U₂SbO₂ (I4/mmm); DFT (r2SCAN); U-site μ_spin magnitude (incl. SOC): 1.92 μB; Sb-site μ_spin magnitude (incl. SOC): 0.15 μB; net spin moment with SOC: 4.77 μB per formula unit
Fe₈Al₃ (C2/m); DFT (r2SCAN); calculated density: 6.49 g/cm³; energy above the convex hull of competing phases: 33 meV/atom; cohesive energy per atom: 4.54 eV atom⁻¹; total density of states (TDOS) at E_F: 0.49 per eV per atom
tetragonal MoSi₂(001) on top of tetragonal MnF₂(100); r2SCAN+rVV10 (remark: this method failed a lab check: work of separation); work of separation per unit area: 1.10 J/m²
WTiZrSnS₈ (P1̄); DFT (r2SCAN); calculated density: 4.357 g/cm³; average nearest-neighbor distance ⟨d_NN⟩: 2.443 angstrom; cell parameter a: 6.886 angstrom; unit-cell parameter b: 7.068 angstrom; unit cell dimension c: 7.353 angstrom; mean interatomic distance between tin and its 6 nearest neighbouring atoms: 2.619 angstrom
rock-salt KF(100)/orthorhombic Sr₃GeO(010) stack; r2SCAN+rVV10 with HSE06 band edges; valence band offset E_v(film) − E_v(substrate): -6.86 eV; conduction band offset E_c(film) − E_c(substrate): 0.887 eV
BaP10 (Cmc21), (010) surface, ending in BaP over 2 P, from the bulk band edges; hybrid DFT (HSE06); valence band maximum below the vacuum level: 4.6 eV
BaPtTeO₆ (P312); r2SCAN shifted to the HSE06 gap; photon energy at which the direct absorption coefficient reaches 1 μm⁻¹: 4.06 eV; calculated onset energy in excess of the band gap E_g: 0.10 eV; photon energy at which the direct absorption coefficient reaches 10 μm⁻¹: 4.28 eV; direct-transition absorption coefficient α(589 nm): 0.00 per μm; ideal solar conversion efficiency of a 0.5 micron thick PV cell without phonon-assisted absorption: 0.0 %
Zn₅SeS₄ (I4̄m2), S-site F, site 4f at 0 0.5 0.05; hybrid DFT (HSE06); transition level (+1/-1) above E_v: 2.43 eV; transition level (+1/-1) below E_c: 0.62 eV
NbTiCN (P2/m); PET-OMat-S (machine-learned potential); lowest Γ-point phonon frequency excluding acoustic modes (imaginary reported as negative): 81.99 cm^-1
B20 CoSi (P213); revTPSS; ΔH_f: -0.7 eV atom⁻¹; vs observed: formation enthalpy -24 kcal/mol (FeSi type)
3C-AlN, temperature: 300; hybrid DFT (HSE06); lattice thermal conductivity along the most conductive direction at room temperature from the Boltzmann transport equation with HSE06: 313.58 W/m-K; mean phonon thermal conductivity κ_ph at room temperature for isotopically pure material (Boltzmann transport, HSE06): 313.91 W/m-K; relative contribution of four-phonon processes to the scattering of heat-carrying modes at room temperature, from the Boltzmann transport equation with HSE06: 2.0 %; phonon mean free path at which the normalized cumulative κ_L reaches 0.5 (BTE with HSE06, T = 300 K): 168.1 nm; κ_L along a at room temperature (HSE06, BTE): 313.58 W/m-K; κ_L along b at room temperature (BTE, HSE06): 313.58 W/m-K; vs observed: AlN (P63mc): thermal conductivity 285 W/(m K) (295 K)
La₂RuZnC (P4/mmm); DFT (r2SCAN); lanthanum electric field gradient (V_zz): -28.6 ×10²¹ V/m²; quadrupole asymmetry parameter for lanthanum: 0.39; magnitude of the La quadrupole coupling constant: 142 MHz; highest ν_NQR(La): 30.1 MHz; ruthenium electric field gradient (V_zz): -27.6 ×10²¹ V/m²; quadrupole asymmetry parameter for ruthenium: 0.00
Cu₂TiSe₃ (C2/m); DFT (r2SCAN); Fröhlich α (electrons): 0.480; electron polaron stabilization energy: 12 meV; polaron effective mass m*_p (electron): 1.2 m0; average LO phonon energy: 25 meV
C6H4N2S3 (Cc); r2SCAN+SOC; valence-band spin splitting Δ_v: 1 meV; SOC-induced conduction-band spin splitting: 1 meV
FrNiPdF₅ (Imma); r2SCAN+U; hull distance: 0.0 meV/atom; calculated density: 6.03 g/cm³; spin-orbit-corrected formation energy per atom: -2.190 eV atom⁻¹
Y2MgSe4 (Fd-3m); r2SCAN+rVV10; B_0: 58 GPa